Within DFT-PBEsol, MgZnTe2 in P-4m2 is found to have a density of 4.687 g/cm³, a mean distance to the nearest neighbour of 2.679 Å, a lattice constant a of 4.400 Å, a lattice constant c of 6.313 Å and a mean distance from the Mg site to its 4 nearest neighbours of 2.768 Å.

rhombohedral CuCrF$_6$ in R-3 was studied in r²SCAN+U, where its net moment equals 0.12 μB per atom.

Within DFT-PBE, monoclinic Li$_7$CuO$_3$(O$_2$)$_4$ in Cm is found to have a density of 2.58 g/cm³, an energy above competing phases of 65 meV/atom, a cohesive energy of 3.66 eV/atom and a states at Fermi level of 0.29 per eV per atom.

Within DFT-r2SCAN, monoclinic FeCoP$_2$ in P2$_1$/c is found to have a volume of 11.2 Å³ per atom.

zinc-blende CdSe in F-43m (+1.6% biaxial strain in the (111) plane) was studied in PET-MAD-S 1.6+D3(BJ) (machine-learned potential), where its energy relative to the unstrained cell equals 3.704 meV/atom and its mean in-plane stress, positive in tension equals 1.305 GPa.

Within DFT-r2SCAN, tetragonal Mn$_2$ZnAs$_2$ in P4$_2$/nmc is found to have an energy of formation of -0.35 eV per atom.

Within DFT-r2SCAN, TiWO4 in C2/m is found to have a density of 7.65 g/cm³, an energy above competing phases of 27 meV/atom, a cohesive energy of 6.69 eV/atom and a states at Fermi level of 0.30 per eV per atom.

Within DFT-PBEsol, trigonal Rb$_4$PtPdC$_4$ in P-3m1 is found to have a lowest optical phonon at the zone centre (negative if imaginary) of 36.56 cm⁻¹.

Within DFT-r2SCAN, hexagonal MgCd$_2$ in P-62m (spin-restricted) is found to have a computed band gap of 0.00 eV.

ScZrNi2Pb2 in P-4m2 was studied in DFT-r2SCAN, where its net moment equals 0.00 μB per atom.

Within DFT-r2SCAN, rhombohedral Rb$_2$KScF$_6$ in R3 is found to have a density of 3.23 g/cm³ and a cohesive energy of 4.69 eV/atom.

cubic Rb$_2$Pb$_2$O$_3$ in I2$_1$3 was studied in DD-r²SCANH with spin-orbit coupling, where its computed band gap equals 2.54 eV.

Within r²SCAN+rVV10, Ta3WTe2 in P4mm is found to have an exfoliation energy of 35.2 meV/Å².

NaFeF3 in Cmcm was studied in DFT-r2SCAN, where its largest atomic moment equals 3.44 μB, its magnetisation equals 0.00 T and its lead of parallel spins over the best other order equals -16 meV per magnetic atom. Experimentally, NaFeF3 (Pnma) has an ordered moment of 4.242 μB (for Fe, powder neutron diffraction).

rhombohedral RbCaCl$_3$ in R-3c was studied in an optimally tuned hybrid (PBE-based, with a spin-orbit correction), where its computed excess of the least direct gap over the band gap, by the optimally tuned hybrid equals 0.00 eV.

Within DFT-PBE, α-cadmium sulfate is found to have an energy of formation of -1.36 eV per atom. In the lab, it shows a formation enthalpy of -926.17 kJ/mol (298 K).

Within DFT-PBEsol, cubic KF in Fm-3m is found to have a lattice constant a of 5.300 Å, a density of 2.592 g/cm³, a mean distance to the nearest neighbour of 2.650 Å, a shortest distance from F to its first shell of neighbours of 2.650 Å and a longest distance from F to its first shell of neighbours of 2.650 Å. Measurements on it find a = 5.35 Å (single crystal) and a density of 2.48 g/cm³ (cubic, 298 K).

rhombohedral NaNCO in R3m was studied in DFT-PBE, where its energy of formation equals -0.95 eV per atom. Measurements on it find a formation enthalpy of -405 kJ/mol (298.15 K, critically evaluated thermochemical data).

Within PBE+D3(BJ), cubic NaGe$_3$ in Pm-3m is found to have a longitudinal speed of sound in a polycrystal of 3.907 km/s, a transverse speed of sound in a polycrystal of 1.899 km/s and an elastic Debye temperature of 238.7 K.

Within r²SCANh, cubic CsLi$_3$TiS$_4$ in P-43m is found to have a computed least direct gap of 4.14 eV, a density of 2.16 g/cm³ and an energy above competing phases of 53 meV/atom.

Within an optimally tuned hybrid (PBE-based), orthorhombic PbCuScS$_3$ in Cmcm is found to have a tuned share of exact exchange at short range of 24.3 % and a spread of the Wannier function that it's tuned on of 3.09 Å².

Within DFT-r2SCAN, rhombohedral MgTiPt$_2$As$_2$ in R3m is found to have a net moment of 0.00 μB per atom.

Rb2GeF6 in P-3m1 (gap: own, wavelength: 589, thickness: 500) was studied in r²SCAN with independent particles and r²SCAN's gap, at long wavelengths, where its long-wave refractive index by independent particles equals 1.47 and its long-wave birefringence by independent particles equals 0.011. When Rb2GeF6 (phase not stated) is measured, the refractive index is 1.3961 (at 589 nm, middle principal value).

Within PBEsol+DMFT at 600 K with a fixed double counting, paramagnetic, cubic HfCo$_5$ in F-43m (double counting: fixed, kelvin: 600) is found to have a paramagnet's gap by DMFT of 0.0 eV, a paramagnet's largest lasting local moment along one axis by DMFT of 1.4 μB and a largest instantaneous local moment along one axis by DMFT of 1.80 μB.

Within PET-OMAD-S (machine-learned potential), cubic CaPb$_3$ in Pm-3m (cell parameters taken from LaPb$_3$) is found to have a lowest optical phonon at the zone centre (negative if imaginary) of 35.46 cm⁻¹.

WMo3 in P4/mmm (on the lattice of NbMo3) was studied in DFT-PBEsol, where its density of states within about 0.2 eV of the Fermi level equals 0.579 states/eV per atom, its mean Fermi velocity equals 5.938 10⁵ m/s, its Drude plasma energy (mean over directions) equals 8.002 eV, its Drude plasma energy (in the basal plane) equals 7.999 eV, its Drude plasma energy (along c) equals 8.007 eV and its resistivity times mean free path, ρλ (mean over directions) equals 6.725 10⁻¹⁶ Ω m².

Within DFT-r2SCAN, hexagonal TlZrSe$_2$ in P6$_3$/mmc (spin-restricted) is found to have a computed band gap of 0.00 eV.

Within DFT-r2SCAN, tetragonal ScNi$_2$Si$_2$ in I4/mmm is found to have a share of sunlight that a flat surface absorbs of 42 %, a plasmonic quality −ε1/ε2 at 633 nm of 0.09, a reflectance at 633 nm of 48 %, a contrast of the reflectance between polarisations at 633 nm of 11 points and a ratio of the second-greatest to the greatest of the three principal plasma energies of 0.72.

Li2WO4 in Fd-3m was studied in DFT-PBE, where its energy of formation equals -2.23 eV per atom. Experimentally, Li2WO4 (hexagonal, R-3) has a formation enthalpy of -1603.7 kJ/mol (298 K).

K2TiS3 in Cmcm was studied in DFT-HSE06, where its computed band gap equals 2.05 eV.

tetragonal ordered Ba0.5Sr0.5HfO3 in P4/mmm, No. 123 (-0.5% [001] uniaxial strain) was studied in DFT-PBE, where its mean electron mass equals 0.48 electron masses.

Within HSE06@PBE, AlAs in F-43m (on the lattice of AlP) is found to have a computed smallest direct gap of 3.619 eV. When unstrained AlAs (F-43m) is measured, the smallest direct gap is 3.02 eV (at room temperature).